DFT results

DFT (r2SCAN) run on BaPd4In6 (space group P-6m2) finished: reflectance at a wavelength of 450 nm = 53 %, reflectance at a wavelength of 550 nm = 68 %, reflectance at a wavelength of 633 nm = 71 %, reflectance at a wavelength of 650 nm = 72 %
DFT (r2SCAN) run on tetragonal NaErW₂O₈ (space group I4̄) finished: hole eff. mass (ab plane) = 2.6 m₀, hole eff. mass (c direction) = 14 m₀
r2SCAN+rVV10 run on monoclinic SrPt₂SnBi (space group P2₁/m) finished: electric field gradient Vzz at Bi = -36.3 ×10²¹ V/m², ηQ(Bi) = 0.60, absolute value of eQV_zz/h at the bismuth nucleus = 371 MHz, highest pure quadrupole resonance frequency of bismuth = 59.9 MHz
r2SCAN+rVV10 run on monoclinic Ir₄In₃Sn₃ (space group P2/m) finished: V/N = 19.2 Å³/atom
DFT (r2SCAN) run on trigonal KLiPdF₆ (space group P312), with the lattice vectors of RbLiPdF₆ finished: lowest optical-branch frequency at the BZ center (negative for an imaginary mode) = 77.97 1/cm, direction-averaged optical dielectric constant = 2.159, directionally averaged long-wavelength refractive index = 1.469, birefringence n∥ − n⊥ relative to the optic axis = -0.072
DFT (r2SCAN) run on monoclinic SnV₄O₁₂ (space group C2) finished: phonon contribution to the Helmholtz free energy (T = 50 K) = 77 meV atom⁻¹, phonon contribution to the Helmholtz free energy (T = 100 K) = 74 meV atom⁻¹, phonon contribution to the Helmholtz free energy (T = 200 K) = 64 meV atom⁻¹, phonon contribution to the Helmholtz free energy (T = 298 K) = 46 meV atom⁻¹, phonon contribution to the Helmholtz free energy (T = 600 K) = -41 meV atom⁻¹, phonon contribution to the Helmholtz free energy (T = 1000 K) = -211 meV atom⁻¹
DFT (r2SCAN) run on tetragonal CrHfN₂ (space group I4₁/amd) finished: net magnetization = 0.72 μB per atom
DFT (r2SCAN) run on orthorhombic La₂ZnAl₃ (space group Fmmm) finished: heat of formation = -0.47 eV per atom
hybrid DFT (HSE06) run on rhombohedral SrSnO₃ (space group R3̄) finished: computed bandgap energy = 4.51 eV; vs lab value: SrSnO3 (Pnma): band gap 4.1 eV
hybrid DFT (HSE06) run on cubic SmN (space group Fm3̄m) (remark: 4f levels left out) finished: computed lowest direct bandgap = 0.89 eV; vs lab value: SmN (rock salt, Fm-3m): smallest direct gap 1.0 eV (film, 300 K, optical reflection and transmission)
SCAN+rVV10 run on Sc3Ru2Au (space group P4/mmm) finished: V/N = 16.9 Å³/atom
DFT (r2SCAN) run on C15 HfW2 (space group Fd-3m) finished: electric field gradient Vzz at Hf = 0.00 ×10²¹ V/m², electric field gradient Vzz at W = -12.2 ×10²¹ V/m², ηQ(W) = 0.00
DFT (r2SCAN) run on monoclinic V₂Pd₄Au₃ (space group C2/m) finished: bulk modulus = 163 GPa
r2SCAN+U run on Rb2LiTiF6 (space group Immm) (remark: has imaginary modes) finished: softest phonon mode frequency (negative if unstable) = -223 1/cm, largest phonon frequency in the Brillouin zone = 560 1/cm, highest zone-center longitudinal optical phonon frequency = 560 1/cm
hybrid DFT (HSE06) run on tetragonal Ta₃Co (space group P4/mmm) finished: heat of formation = 0.13 eV per atom
DFT (r2SCAN) run on monoclinic V₂Mo₅ (space group C2/m) finished: bare Drude plasma energy = 7.05 eV, minimum Drude plasma frequency over polarization directions = 6.84 eV, lowest volume plasmon energy Ep = 11.23 eV, −Re(ε)/Im(ε) at a wavelength of 633 nm = 0.01, solar absorptivity of the opaque material = 34 %, fraction of daylight transmitted by a 10-nm-thick film = 14 %